Q: What does r²SCAN shifted to the HSE06 gap give for intermetallic FrRbAu₂ [Amm2]?
A: The theoretical onset above band gap is 0.10 eV, the onset of direct absorption at 10 per μm is 1.03 eV, the direct absorption at 589 nm is 27 per μm and the efficiency of an ideal solar cell 0.5 μm thick by direct absorption is 0.4 %.

Q: What does DFT (PBEsol) give for BiVO₄ (bismuth vanadate) [Cmcm] (remark: doubtful: two programs disagree under PBEsol)?
A: The extinction coefficient at 193 nm is 1.981.

Task: estimate the r²SCAN+rVV10 result for I-copper tungsten sulfide.
Answer: field gradient Vzz (Cu) 1.60 ×10²¹ V/m², field gradient's asymmetry (Cu) 0.98, quadrupole coupling size (Cu) 8.50 MHz, highest NQR line (Cu) 4.88 MHz, field gradient Vzz (W) 8.13 ×10²¹ V/m² and field gradient's asymmetry (W) 0.00

Q: What does r²SCAN+rVV10 give for a-Ta–Ga–Zn–O (17.9 at.% Ta, 8.9 at.% Ga, 7.6 at.% Zn and 65.6 at.% O) (remark: a learned potential made the glass)?
A: The mean Born charge (Ga) is 3.24 e, the mean Born charge (O) is -2.30 e, the mean Born charge (Ta) is 5.87 e and the mean Born charge (Zn) is 2.29 e.

Q: What does r²SCAN+U give for strontium copper manganese oxide (SrCu₃Mn₄O₁₂) [Im3̄] (at 300 K)?
A: The cubic forces at classical thermal displacements percent of harmonic is 15, the four phonon percent of heat carrying phonons scattering is 3 and the tunnelling percent of conductivity is 3.

Q: What does r2SCAN meta-GGA give for HfGaAl6 [Cmmm]?
A: The states at Fermi level with spin-orbit coupling is 0.39 per eV per atom.

Task: estimate the r²SCAN + spin-orbit coupling result for holes in Ca2GaTaO6 [P21/c] (remark: The holes are so heavy that they may hop rather than move in bands, which the calculation assumes).
Answer: highest power factor over relaxation time (300 K) 14 ×10¹⁰ W/(m K² s), highest power factor over relaxation time (600 K) 19 ×10¹⁰ W/(m K² s) and highest power factor over relaxation time (900 K) 22 ×10¹⁰ W/(m K² s)

Task: estimate the PET-OMat-S (machine-learned potential) result for tungsten iron antimonide (W₂Fe₃Sb) [P6₃/mmc].
Answer: formation energy 0.19 eV/atom

Task: estimate the r²SCAN+rVV10 result for cesium gadolinium zinc sulfide (CsGdZnS₃) [Cmcm].
Answer: quadrupole coupling size (Gd) 213 MHz, highest NQR line (Gd) 110 MHz, field gradient Vzz (Zn) -4.83 ×10²¹ V/m², field gradient's asymmetry (Zn) 0.03, quadrupole coupling size (Zn) 14.3 MHz and highest NQR line (Zn) 4.27 MHz

Q: What does DFT (PBEsol) give for magnesium mercury sulfide (MgHg₂S₃) [Cc] (+3.6% uniaxial strain along [010])?
A: The lowest optical phonon at the zone centre (negative if imaginary) is 23.44 cm⁻¹.

Task: estimate the r2SCAN meta-GGA result for HP3-silicon disulfide.
Answer: lattice constant a 5.543 Å, lattice constant c 8.697 Å, density 2.292 g/cm³, mean distance to the nearest neighbour 2.136 Å, shortest distance from Si to its first shell of neighbours 2.136 Å and longest distance from Si to its first shell of neighbours 2.136 Å
As measured, it has a = 5.42, c = 8.718 Å (X-ray diffraction). As measured, SiS2 (Ibam) has a density of 2020 kg/m³ (298 K).

Task: estimate the r²SCAN+D3(BJ)-ATM result for rubidium potassium tantalum selenide (RbK₂TaSe₄) [I4̄2m].
Answer: mean electron effective mass 1.04 m_e

Q: What does r2SCAN meta-GGA give for 211 MAX phase Hf₂AlC?
A: The volume is 16.5 Å³/atom.

Task: estimate the PET-OMAD-S (machine-learned potential) result for ScRh3B2 [P6/mmm] (+3% shear strain between [0001] and [1-100]).
Answer: energy relative to the unstrained cell 3.746 meV/atom and shear stress 3.268 GPa

Q: What does r2SCAN meta-GGA give for intermetallic MgRh₄Zn₂In [P4/mmm]?
A: The absorption of a small sphere in water (400 to 700 nm) is 20 μm²/μm³ and the absorption of a small sphere in water (700 to 1350 nm) is 7.9 μm²/μm³.

Task: estimate the r2SCAN meta-GGA result for FeNi9Sb2 [P4/mmm].
Answer: theoretical band gap 0.00 eV

Task: estimate the r2SCAN meta-GGA result for intermetallic Hf₂TiBi₂ [Cmc2₁].
Answer: field gradient Vzz (Ti) -4.73 ×10²¹ V/m², field gradient's asymmetry (Ti) 0.53, quadrupole coupling size (Ti) 28.3 MHz and highest NQR line (Ti) 5.88 MHz

Q: What does r²SCAN+rVV10 give for HfZrS4 [P2/m]?
A: The energy of mixing from HfS2 and ZrS2 in the R-3m structure is 0.773 meV/atom.

Task: estimate the r2SCAN meta-GGA result for TbS₂ (terbium disulfide) [P2₁/c] (at 600 K).
Answer: frequency below which heat is carried in 100 nm grains (50%) 61 cm-1 and frequency below which heat is carried in 100 nm grains (90%) 155 cm-1

Q: What does LDA (VWN) give for hafnium selenide (Hf₅Se₄) [I4/m]?
A: The density of states within about 0.2 eV of the Fermi level is 0.481 states/eV per atom.

Task: estimate the HSE06 hybrid DFT result for Y2AmF8 [C2/m].
Answer: theoretical band gap 2.83 eV

Q: What does r²SCAN+rVV10 give for gold bismuth antimonide (Au₂BiSb₂) [R3̄m]?
A: The interband ε2 (0.5 eV) is 81, the interband ε2 (0.75 eV) is 49, the interband ε2 (1 eV) is 30, the interband ε2 (1.25 eV) is 26, the interband ε2 (1.5 eV) is 24 and the interband ε2 (2 eV) is 21.

Task: estimate the PBEsol + spin-orbit coupling result for intermetallic TaW₃ [Fm3̄m].
Answer: highest phonon energy 26 meV

Task: estimate the r²SCAN+U result for V6O7F5 [P1].
Answer: electron mass (at 19° from [11−1]) 4.1 m_e, electron mass (at 19° from c) 5.8 m_e and electron mass (at 21° from [1−10]) 14 m_e